DFT results

[DFT-HSE06] rhombohedral V2Fe4CdO12 in #160: volume = 12.2 Å³/atom
[HSEsol] tetragonal Au4NiMg2 in #139: volume = 16.9 Å³/atom
[PET-OMat-S (machine-learned potential)] trigonal AlGaIn6N8 in #156, +2.4% biaxial strain in the (0001) plane: volume = 15.2 Å³/atom
[rev-vdW-DF2] rhombohedral ordered Sn0.3Ge0.1Si0.6 in #160: volume = 25.3 Å³/atom
[r²SCAN+D3(BJ)] monoclinic Pt2ZrSSe5 in #8: volume = 22.4 Å³/atom
[r²SCAN+rVV10] C22H25NO5S in P1: volume = 9.1 Å³/atom
[DFT-r2SCAN] chalcopyrite silver gallium telluride, +1% biaxial strain in the (001) plane: volume = 30.8 Å³/atom; vs experiment: unstrained AgGaTe2 (I-42d): volume = 29.51 Å³/atom (diffraction)
[DFT-r2SCAN] Mn3SiC in Cmcm: volume = 10.9 Å³/atom